| Crystal | Symmetry | Case | Functional | Remark | Result | observed |
|---|---|---|---|---|---|---|
| triclinic Ag1 O8 Sr1 W2 | P-1, triclinic | - | DFT (r2SCAN) | - | sizes of spin moments (with spin-orbit coupling, Ag) 0.38 μB | - |
| monoclinic Hg1 Se2 Tl3 | C2/m, monoclinic | - | r2SCAN+rVV10 | - | states at the Fermi level 0.28 per eV per atom | - |
| PbPd2O4 | I41/a | - | DFT (r2SCAN) | - | absorption of a small sphere in water (400 to 700 nm) 17 μm²/μm³; absorption of a small sphere in water (700 to 1350 nm) 3.3 μm²/μm³ | - |
| rhombohedral Cd1 Hg6 Te7 | R3m, rhombohedral | using the MgHg6Te7 cell parameters | DFT (r2SCAN) | without LO-TO splitting | highest zone-center phonon 149 cm⁻¹ | - |
| Sr2InAlS5 | Cmc21 | - | DFT (r2SCAN) | - | energy above hull 23 meV/atom; cohesive energy 4.40 eV/atom; density 3.77 g/cm³ | - |
| tetragonal Mg3 N4 Si1 Sr1 | I41/a, tetragonal | Li-for-Mg substitution (LiMg), Wyckoff site 16f, x = 0.02, y = 0.41, z = 0.56 | r2SCAN with HSE06 band edges | further charges may be stable | transition level above valence band (0/-1) 0.67 eV; transition level below conduction band (0/-1) 3.09 eV | - |
| B2 TiCo | - | Cr-for-Ti substitution (CrTi), on 1 of 16 sublattice sites | DFT (r2SCAN) | - | lattice constant a 2.981 Å; mean distance from the doped site to its 8 nearest neighbours 2.610 Å; change in volume per atom -0.688 % | - |
| tetragonal Al1 Fe4 Si1 Ta2 | P4/mmm, tetragonal | - | DFT (r2SCAN) | - | largest atomic moment 1.18 μB; magnetisation 0.00 T; size of the spin polarisation at Fermi level 0.00 %; lead of parallel spins over the best other order -57 meV per magnetic atom | - |
| cubic In3 Np1 | Pm-3m, cubic | - | hybrid DFT (HSE06) | - | largest spin moment on one atom 3.714 μB | ordered moment = 1.5 μB (for Np, 4 K, Mössbauer spectroscopy) |
| Sc2AgP2O | C2/m | on the lattice of La2AgP2O | HSE03 | - | calculated band gap 0.85 eV | - |
| cubic Al2 Hf1 Sc3 Tc2 | Pn-3m, cubic | - | DFT (r2SCAN) | - | volume 17.9 Å³ per atom | - |
| In6GaP7 | P1 | neutral In vacancy (site 2 of 3), 28-atom cell | DFT (r2SCAN) | - | mean outward shift of the defect site's first shell of neighbours -0.061 Å; largest shift of a host atom 0.263 Å | - |
| L12-ordered Fe3Pt | - | all spins aligned parallel | WC | - | magnetic moment 2.06 μB per atom | Fe0.75Pt0.25 (Pm-3m): saturation moment per atom = 2.15 μB |
| rhombohedral Hf2 Ni9 Y1 | R-3m, rhombohedral | - | DFT (r2SCAN) | - | mean Bader charge (Y) 1.67 e; mean Bader charge (Hf) 1.54 e; mean Bader charge (Ni) -0.53 e | - |
| HoAuSn | F-43m | - | r2SCAN+SOC | The undoped crystal's own electrons and holes change the coefficient by 10 μV/K or more up to 10²⁰ per cm³ at 300 K, up to 10²⁰ at 600 K and up to 10²⁰ at 900 K, and the second set's often at heavier doping and lower temperature too. Those values, of which some even have their sign reversed, hang on the overlap, and on giving electrons and holes the same relaxation time. r2SCAN can close a real gap. In the DFT code and without spin-orbit coupling, HSE06 gives these bands a gap of 0.21 eV | undoped conductivity over relaxation time (300 K) 5.1 ×10¹⁸ per Ω m s; undoped conductivity over relaxation time (600 K) 9.6 ×10¹⁸ per Ω m s; undoped conductivity over relaxation time (900 K) 15 ×10¹⁸ per Ω m s | - |
| hexagonal Ba1 H3 Na1 Ni1 | P63/mmc, hexagonal | - | hybrid DFT (HSE06) | - | calculated band gap 2.03 eV | - |
| monoclinic F4 Ge2 O1 | Cc, monoclinic | neutral H interstitial (H_i), 28-atom simulation cell, with respect to the elemental phases | r2SCAN+rVV10 | - | formation energy 0.69 eV | - |
| tetragonal K1 Nb2 O6 Sr1 | P4/mmm, tetragonal | spin-orbit: if heavy | anisotropic Eliashberg theory in r2SCAN | - | superconducting temperature by anisotropic Eliashberg theory in r2SCAN, with any correction for spin-orbit coupling 0.0 K | - |
| tetragonal Al1 In2 P1 Sb2 | I-4m2, tetragonal | - | MACE-MPA-0 (machine-learned potential) | without LO-TO splitting | highest zone-center phonon 302 cm⁻¹ | - |
| orthorhombic Ga2 Mg1 Sr1 | Pnma, orthorhombic | - | DFT (r2SCAN) | - | states at the Fermi level 0.42 per eV per atom | - |
| CsPb2MoF8 | P-1 | - | r2SCAN+U | - | electron effective mass 0.87 electron masses | - |
| tetragonal Al1 Fe2 Ti3 | P4/mmm, tetragonal | - | DFT (r2SCAN) | - | lattice constant a 2.939 Å; lattice constant c 9.582 Å | - |
| tetragonal Fe4 Si2 Ti1 | P42/mnm, tetragonal | - | DFT (r2SCAN) | - | nearest neighbours (Fe–Si) 2.35 Å; nearest neighbours (Ti–Si) 2.75 Å | - |
| tetragonal Ge1 Na2 O5 Sn1 | P4/nmm, tetragonal | - | DFT (r2SCAN) | - | mean Bader basin volume (Na) 8.2 Å³; mean Bader basin volume (Sn) 12.0 Å³; mean Bader basin volume (Ge) 7.7 Å³; mean Bader basin volume (O) 16.3 Å³ | - |
| rhombohedral Co1 Ir1 Si2 W2 | R-3m, rhombohedral | - | DFT (r2SCAN) | - | formation energy 0.16 eV per atom | - |
| non-crystalline Ga8Se92 | - | - | r2SCAN+rVV10 | a learned potential made the glass | density 4.280 g/cm³; Young's modulus 14.394 GPa; mean coordination 2.210; mean bond length 2.375 Å; formation energy -0.034 eV/atom | - |
| PdAu3In | Cmcm | - | DFT (r2SCAN) | - | volume 17.5 Å³ per atom | - |
| GexPt1−xO2 (x = 0.25) | P42/mnm, tetragonal | random solid solution | DFT (r2SCAN) | The cell didn't keep the structure that is given, since the atoms of one kind of site moved 0.22 Å together, so its values are those of a distorted form | volume 10.4 Å³ per atom | - |
| hexagonal S7 Se1 W4 | P63mc, hexagonal | start: r²SCAN | G₀W₀@r2SCAN | - | least direct gap by G0W0 from r2SCAN 2.16 eV; excess of the least direct gap over the band gap by G0W0 from r2SCAN 0.41 eV | - |
| monoclinic Ga2 In12 Sn5 | C2/m, monoclinic | - | DFT (r2SCAN) | - | plasma frequency 4.50 eV; rms Fermi velocity 6.76 ×10⁵ m/s; resistivity times mean free path 17.8 ×10⁻¹⁶ Ω m²; lowest plasma frequency 4.14 eV; highest plasma frequency 5.10 eV; resistivity times mean free path along best axis 14.3 ×10⁻¹⁶ Ω m² | - |
| C15 CaIr2 | - | Ir 4f XPS peak, reference: iridium, in space group 225 | DFT (r2SCAN) | - | binding energy from the Fermi level 59.65 eV; binding energy shift -1.15 eV; initial state part of the shift -1.14 eV; screening part of the shift -0.01 eV | - |
| Na2Ge3P3 | C2/m | Se on P's site, site 4i at 0.25 0 0.8, in the growth that favours it most | r2SCAN with HSE06 band edges | further charges may be stable | formation energy with Fermi level at valence band top (charge +1) 0.27 eV | - |